Calculated properties

When LaCoSn6 in P4/mmm is calculated with PBEsol+DMFT, the Sommerfeld coefficient γ is 19.256 mJ/(mol K²).
When ordered Ta0.25Nb0.75W in Pmmm is calculated with DFT-r2SCAN, the convex hull distance ΔE_hull is 27 meV per atom, the cohesive energy is 7.44 eV/atom, the total density of states (TDOS) at EF is 0.69 per eV per atom, the Sommerfeld parameter γ from the bare DOS at EF is 3.22 mJ/(mol K²), the mass density is 14.76 g/cm^3 and the spin-orbit-corrected formation energy per atom is -0.038 eV/atom.
We ran DFT-r2SCAN on Y8Ge3PSe4 in R-3m and found that its convex hull distance ΔE_hull is 2 meV per atom, its cohesive energy is 5.38 eV/atom, its total density of states (TDOS) at EF is 0.16 per eV per atom, its Sommerfeld parameter γ from the bare DOS at EF is 5.9 mJ/(mol K²) and its mass density is 5.36 g/cm^3.
When Cu2HgSiTe2S2 in C2 is calculated with DFT-r2SCAN, the Cv(50 K) is 75.2 J/(mol K), the Cv(100 K) is 128.0 J/(mol K), the Cv(200 K) is 170.4 J/(mol K), the Cv(298 K) is 184.8 J/(mol K), the Cv(600 K) is 195.2 J/(mol K) and the Cv(1000 K) is 198.4 J/(mol K).
We ran DFT-r2SCAN on Cu5Sb2 in Ibam and found that its convex hull distance ΔE_hull is 94 meV per atom, its cohesive energy is 3.41 eV/atom, its total density of states (TDOS) at EF is 0.30 per eV per atom, its Sommerfeld parameter γ from the bare DOS at EF is 4.90 mJ/(mol K²), its mass density is 8.73 g/cm^3 and its spin-orbit-corrected formation energy per atom is 0.097 eV/atom.
We ran DFT-PBEsol on LiF in Fm-3m and found that its average linear CTE at 300 K is 30.77 ×10⁻⁶ K⁻¹, its Grüneisen parameter at 300 K is 1.651, its heat capacity at constant pressure (300 K) is 42.12 J/(mol K) and its entropy at 298.15 K is 34.54 J/(mol K). Experiment gives it a linear thermal expansion coefficient of 34.8 10⁻⁶/K (323 K), a Grüneisen parameter of 1.65 (rock salt, low-temperature limit), a heat capacity of 9.67 cal/(mol K) (273 to 293 K, mean over range) and a standard entropy of 35.65 J/(mol K) (rock-salt, 298 K).
We ran DFT-r2SCAN on ScAgZn2 in Fm-3m and found that its convex hull distance ΔE_hull is 39 meV per atom, its cohesive energy is 2.74 eV/atom, its total density of states (TDOS) at EF is 0.35 per eV per atom, its Sommerfeld parameter γ from the bare DOS at EF is 3.36 mJ/(mol K²) and its mass density is 7.19 g/cm^3.
When ZrTiPbO2 in Cmcm is calculated with PBEsol+DMFT, the Sommerfeld coefficient γ is 31.580 mJ/(mol K²).
When VCo3 in I4/mmm (at the lattice parameters of VPd3) is calculated with PBEsol+DMFT, the Sommerfeld coefficient γ is 109.20 mJ/(mol K²).
We ran PET-OMAD-S (machine-learned potential) on ordered Si0.5Ge0.25Sn0.25 in P-4m2 and found that its entropy at 298.15 K is 29.25 J/(mol K).
When CaIrAs in Cmcm is calculated with DFT-r2SCAN, the convex hull distance ΔE_hull is 35 meV per atom, the cohesive energy is 4.88 eV/atom, the total density of states (TDOS) at EF is 0.29 per eV per atom, the Sommerfeld parameter γ from the bare DOS at EF is 2.01 mJ/(mol K²), the mass density is 8.96 g/cm^3 and the spin-orbit-corrected formation energy per atom is -0.837 eV/atom.
We ran DFT-r2SCAN on Sr2MgZn2 in Immm and found that its convex hull distance ΔE_hull is 16 meV per atom, its cohesive energy is 1.82 eV/atom, its total density of states (TDOS) at EF is 0.51 per eV per atom, its Sommerfeld parameter γ from the bare DOS at EF is 6.00 mJ/(mol K²) and its mass density is 3.80 g/cm^3.
When LaNiPdP2 in P4/nmm is calculated with DFT-r2SCAN, the convex hull distance ΔE_hull is 0.0 meV per atom, the cohesive energy is 4.99 eV/atom, the total density of states (TDOS) at EF is 0.36 per eV per atom, the Sommerfeld parameter γ from the bare DOS at EF is 4.20 mJ/(mol K²) and the mass density is 7.32 g/cm^3.
We ran DFT-r2SCAN on AuAlCr4S8 in F-43m and found that its vibrational entropy S_vib at T = 50 K is 29 J/(mol K), its vibrational entropy S_vib at T = 100 K is 92 J/(mol K), its vibrational entropy S_vib at T = 200 K is 237 J/(mol K), its vibrational entropy S_vib at T = 298 K is 350 J/(mol K), its vibrational entropy S_vib at T = 600 K is 577 J/(mol K) and its vibrational entropy S_vib at T = 1000 K is 750 J/(mol K).
We ran PBEsol+DMFT on CMo2 in P-3m1 and found that its Sommerfeld coefficient γ is 3.576 mJ/(mol K²). In the lab, CMo2 (Pbcn) shows a Sommerfeld coefficient of 5.61 mJ/(mol K²) (at a low temperature, from the heat capacity, on a polycrystal).
We ran PBEsol+DMFT at 600 K with a fixed double counting on HfVW in Imma and found that its relative DMFT spectral weight of the magnetic ions at the poorer gap edge (taken as 0 for no gap or a gap set by a wide band) is 0.00 % and its electronic heat capacity coefficient by DMFT is 11.85 mJ/(mol K²).
We ran DFT-r2SCAN on Ni3Rh4 in Cm and found that its convex hull distance ΔE_hull is 31 meV per atom, its cohesive energy is 5.07 eV/atom, its total density of states (TDOS) at EF is 1.24 per eV per atom, its Sommerfeld parameter γ from the bare DOS at EF is 20.44 mJ/(mol K²) and its mass density is 11.09 g/cm^3.
We ran PBEsol+DMFT on MgCo2AsP in Cm and found that its Sommerfeld coefficient γ is 8.230 mJ/(mol K²).
When BaMg2AgIn in I4mm is calculated with DFT-r2SCAN, the convex hull distance ΔE_hull is 61 meV per atom, the cohesive energy is 2.43 eV/atom, the total density of states (TDOS) at EF is 0.87 per eV per atom, the Sommerfeld parameter γ from the bare DOS at EF is 10.20 mJ/(mol K²) and the mass density is 4.77 g/cm^3.
We ran PBEsol+DMFT on VCrP8 in C2 and found that its Sommerfeld coefficient γ is 9.23 mJ/(mol K²).
We ran DFT-r2SCAN on Pd31Si12 in P321 and found that its convex hull distance ΔE_hull is 51 meV per atom, its cohesive energy is 4.84 eV/atom, its total density of states (TDOS) at EF is 0.40 per eV per atom, its Sommerfeld parameter γ from the bare DOS at EF is 40.9 mJ/(mol K²) and its mass density is 9.87 g/cm^3.
When NbSn3SSe7 in P3m1 is calculated with PBEsol+DMFT, the Sommerfeld coefficient γ is 9.46 mJ/(mol K²).
When CrRu6Ga5 in Cmmm is calculated with DFT-r2SCAN, the convex hull distance ΔE_hull is 0.0 meV per atom, the cohesive energy is 4.92 eV/atom, the total density of states (TDOS) at EF is 0.76 per eV per atom, the Sommerfeld parameter γ from the bare DOS at EF is 21.6 mJ/(mol K²) and the mass density is 10.35 g/cm^3.
We ran PBEsol+DMFT on Ni3Sb in Pm-3m and found that its Sommerfeld coefficient γ is 16.104 mJ/(mol K²).